Computed values

compound; space group; case; theory; remark; result; lab value
SrPdAuSn2; P4/nmm; -; r²SCAN; -; "reflectivity at 450 nm 53 %; reflectivity at 550 nm 66 %; reflectivity at 633 nm 68 %; reflectivity at 650 nm 68 %"; -
AuInGeSe4; I-4; -; r2SCAN50; -; computed Eg^dir 3.685 eV; -
Cs2RbPtO2; Pnnm; -; r2SCAN+rVV10; -; "O 2p PDOS per atom integrated over occupied states 5.1; centroid of the occupied O 2p PDOS (E_VBM = 0) -3.36 eV"; -
H₆O₆Rb₃Sc; #167; holes; HSE06 with spin–orbit coupling; The holes are so heavy that they may hop rather than move in bands, which the calculation assumes; "highest power factor normalised by the relaxation time at 300 K 8.0 ×10¹⁰ W/(m K² s); highest power factor normalised by the relaxation time at 600 K 9.4 ×10¹⁰ W/(m K² s); highest power factor normalised by the relaxation time at 900 K 9.5 ×10¹⁰ W/(m K² s)"; -
CsF₈Tc; #129; -; r²SCAN; -; "Tc quadrupolar coupling constant CQ (absolute value) 32.9 MHz; position of the highest-frequency peak in the technetium NQR spectrum 5.48 MHz"; -
CuPtZr₄; #65; -; r²SCAN; -; density of states at the Fermi energy 0.77 per eV per atom; -
PdSnTe; #61; -; r²SCAN; -; density of states at the Fermi energy 0.16 per eV per atom; -
strontium oxide; #194; -1% equibiaxial strain in (112̄0); rigid-ion Morse (force field); -; mean atomic volume 17.0 A^3/atom; unstrained SrO (Fm-3m): volume 17.18 Å³/atom (diffraction)
CN₅Zr₆; #162; -; GGA-PBEsol; -; computed band gap 0.00 eV; -
B₆Pr₂Re₃; #15; -; r²SCAN; -; incompressibility 222 GPa; -
C8H8Br2CdN2S2; P-1; -; r2SCAN+rVV10; -; computed band gap 3.05 eV; -
CrRhV₄; #65; -; r²SCAN; the magnetic order is undecided; "max. atomic moment 1.29 μ_B; saturation magnetisation μ_0M_s 0.00 T; absolute value of the spin polarization at EF 0.00 %"; -
Ag₅ClF₄; #87; -; r2SCAN shifted to the HSE06 gap; -; "static refractive index n(0) 1.98; clamped-ion dielectric permittivity ε(∞) 3.93; refractive index n (λ = 589 nm) 2.07; Δn(λ → ∞) 0.005; birefringence at 589 nm 0.003; direct absorption onset at α = 1 μm⁻¹ 2.90 eV"; -
SrSc2Ir9; R-3m; -; r²SCAN; -; "ħω_p (intraband, unscreened) 3.17 eV; −ε′/ε″ (633 nm) 0.27; opaque-surface solar absorptance α_sol 33 %; light transmittance τv of a 10 nm layer 14 %; spectral width of the hyperbolic regime 0.00 eV; average imaginary part of the interband relative permittivity (800–2500 nm) 62"; -
SeTeZn₂; #122; holes; r2SCAN with spin–orbit coupling; -; "600 K Seebeck coefficient when doped to 1e+18 carriers per cubic centimeter 579 μV/K; 600 K Seebeck coefficient when doped to 1e+19 carriers per cubic centimeter 383 μV/K; 600 K Seebeck coefficient when doped to 1e+20 carriers per cubic centimeter 200 μV/K; 600 K Seebeck coefficient when doped to 1e+21 carriers per cubic centimeter 73 μV/K"; -
Cu₂GeLa₆Se₁₄Si; #143; ε = -3.6% along [11̄00], all other strain components zero; r²SCAN; -; "E_strained − E_unstrained 10.94 meV atom⁻¹; axial stress under uniaxial loading (tensile positive) -3.931 GPa"; -
N₂NbO₂Ta; #12; -; r²SCAN; -; frequency of the highest polar LO mode 1025 cm-1; -
Rh₄SiSn₃; #6; -; r²SCAN; -; bulk resistivity times mean free path along the axis where the product is largest 46.1 ×10⁻¹⁶ Ω m²; -
Mn₂O₂Se; #139; -; r²SCAN; -; "elastic constant C11 276 GPa; elastic constant C12 111 GPa; elastic constant C13 46.6 GPa; elastic constant C33 143 GPa; elastic constant C44 26.5 GPa; elastic constant C66 70.3 GPa"; -
CoNbO4; C2/m; -; r2SCAN+U; -; "elastic constant C44 56.6 GPa; elastic constant C55 66.6 GPa; elastic constant C66 55.2 GPa; elastic constant C15 -6.3 GPa; elastic constant C25 -8.6 GPa; elastic constant C35 11.6 GPa"; -
YBi2NpO8; Cmmm; -; r²SCAN; -; magnetic moment 0.00 Bohr magnetons per atom; -
CsSb4O6Br; P6/mmm; -; r2SCAN+rVV10; -; "ab-plane hole mass 1.2 m_0; mh* along c 2.0 m_0"; -
BiIn₂O₆Sc; #146; -; r²SCAN; signs depend on the cell's orientation; "piezoelectric strain coefficient d11 -2.0 pC/N; piezoelectric strain coefficient d14 -4.6 pC/N; piezoelectric strain coefficient d15 4.3 pC/N; piezoelectric strain coefficient d22 -0.9 pC/N; piezoelectric strain coefficient d31 -4.2 pC/N; piezoelectric strain coefficient d33 6.4 pC/N"; -
AlLu₃O₆; #148; -; r²SCAN; -; "mean atoms-in-molecules (AIM) charge on Lu 2.18 e; mean atoms-in-molecules (AIM) charge on Al 2.59 e; mean atoms-in-molecules (AIM) charge on O -1.52 e"; -